Q: What does RPBE give for the (210) surface of ThPtZn (space group Pnma) (remark: on (210), nearest to Pt and Th)?
A: The E_ads(dissociated CH₄, adjacent fragments, RPBE) is 0.43 eV.

Q: What does isotropic Eliashberg theory in PBEsol give for LiNb₂Se₄ (space group #164)?
A: The Tc (isotropic Migdal–Eliashberg) is 2.4 K.

Task: estimate the GW (G0W0@PBE) result for Ba₂SnTiO₆ (space group #123) (uniaxial strain ∥ [100]: +3%).
Answer: computed minimum direct band gap 2.943 eV

Task: estimate the r²SCAN+U, with Eu³⁺ and U = 5 eV result for Ba2EuTaO6 (space group R-3) (U: 5, valence: 3).
Answer: r2SCAN+U energy of the highest occupied 4f state -3.0 eV and r2SCAN+U energy of the lowest unoccupied 4f state 2.6 eV

Task: estimate the r2SCAN meta-GGA result for ScAlCO (space group P63mc).
Answer: ρ 3.58 g/cm3, energy relative to the most stable decomposition products -36 meV atom⁻¹ and cohesive energy 6.45 eV per atom

Task: estimate the r2SCAN meta-GGA result for Cu3Au-type PtCu₃ (biaxially strained by -0.75% in the (111) plane).
Answer: min. optical phonon freq. at Γ (imag. as negative) 139.6 1/cm

Task: estimate the PET-OMat-S (machine-learned potential) result for MnCoNi₆ (space group #123).
Answer: min. optical phonon freq. at Γ (imag. as negative) 145.2 1/cm

Q: What does GGA-PBEsol give for B₂AsSb (space group #115) (biaxially strained by +3% in the (100) plane)?
A: The GH is 94.74 GPa, the E_VRH is 213.6 GPa, the E(ε) − E(0) is 24.89 meV atom⁻¹, the average of the two in-plane principal stresses (tension taken as positive) is 8.118 GPa and the ν_VRH is 0.127.

Q: What does GGA-PBEsol give for zinc silicon nitride (space group #160) ((11-20) in-plane biaxial strain of +4.5%, no out-of-plane cell relaxation)?
A: The average nearest-neighbor distance ⟨dNN⟩ is 1.806 Å, the shortest N–neighbor distance in the first coordination shell is 1.681 Å and the longest N bond length in the first coordination shell is 2.274 Å.

Task: estimate the r2SCAN meta-GGA result for WMoGe (space group #160).
Answer: ρ0λ averaged over transport directions 14.44 10⁻¹⁶ Ω m², ρ0λ within the basal plane 13.60 10⁻¹⁶ Ω m², ρλ figure of merit for c-axis transport 16.46 10⁻¹⁶ Ω m², ν_VRH 0.388, vL (polycrystal) 4.614 km/s and speed of sound (shear waves, polycrystal) 1.971 km/s

Q: What does PBEsol+D3+SOC give for antifluorite rubidium selenide (space group #225) (under 2 GPa)?
A: The orientationally averaged effective hole mass (harmonic average) is 2.128 m0.

Q: What does GGA-PBE give for Cu₂RhPt (space group #139) (lattice fixed to that of Ru₂RhPt)?
A: The density of states within about 0.2 eV of the Fermi energy is 1.514 states/eV per atom and the mean magnitude of the group velocity on the Fermi surface is 2.555 10⁵ m/s.

Q: What does GW (G0W0@LDA) give for rock-salt lead sulfide?
A: The computed minimum direct band gap is 0.612 eV.
Measurements on it find a smallest direct gap of 0.41 eV (rocksalt, 300 K).

Q: What does GGA-PBE give for Na₂MgCl₄ (space group #55)?
A: The cell volume per atom is 23.1 A^3/atom.

Task: estimate the r²SCAN+rVV10 result for Mg3Cd2O4(OH)2 (space group P-3m1).
Answer: ρ 5.07 g/cm3, energy relative to the most stable decomposition products 44 meV atom⁻¹ and cohesive energy 4.32 eV per atom

Q: What does GGA-PBE give for B2 cesium iodide?
A: The cell volume per atom is 47.7 A^3/atom.
Measurements on it find a volume of 47.62 Å³/atom (diffraction).

Task: estimate the GGA-PBEsol result for hexagonal tungsten carbide (space group #187) (under 7.5 GPa).
Answer: density of states within about 0.2 eV of the Fermi energy 0.144 states/eV per atom, polarization-averaged intraband plasma energy 3.391 eV, Drude ħω_p (ab-plane component) 3.428 eV, c-axis unscreened plasma energy 3.316 eV, ρ0λ averaged over transport directions 24.22 10⁻¹⁶ Ω m² and ρ0λ within the basal plane 22.99 10⁻¹⁶ Ω m²

Q: What does r2SCAN meta-GGA give for B1 tantalum carbide?
A: The ρ is 14.40 g/cm3 and the DOS at the Fermi level is 0.30 per eV per atom.
Experiment gives TaC (Fm-3m) a density of 14.48 g/cm³ (theoretical density).

Q: What does r2SCAN meta-GGA give for Na2CrO4 (space group P-3m1)?
A: The ρ is 2.82 g/cm3, the energy relative to the most stable decomposition products is 48 meV atom⁻¹ and the cohesive energy is 4.44 eV per atom.
Experimentally, Na2CrO4 (Cmcm) has a cohesive energy of 2950.1 kJ/mol (enthalpy of atomisation at 298.15 K). Experimentally, Na2CrO4 (orthorhombic, Cmcm) has a density of 2.723 g/cm³ (298 K).

Task: estimate the HSE06 hybrid DFT result for NH₄GeBr₃ (space group #146).
Answer: computed VBM–CBM gap 2.12 eV

Task: estimate the r²SCAN+rVV10 result for platinum(II) sulfide (space group #131) (biaxially strained by -4.5% in the (001) plane).
Answer: cell volume per atom 17.5 A^3/atom
Measurements on unstrained PtS (P42/mmc) find a volume of 18.36 Å³/atom (diffraction).

Q: What does r²SCAN+U give for Ag₂MnO₃ (space group #166)?
A: The net magnetization is 0.50 Bohr magnetons per atom.

Task: estimate the GGA-PBEsol result for VNbCN (space group #156) (lattice fixed to that of HfNbCN).
Answer: ρ(300 K) 58.0 μΩ-cm

Q: What does r²SCAN+rVV10 give for Rb₃Au₃As₂ (space group #166)?
A: The net magnetization is 0.00 Bohr magnetons per atom.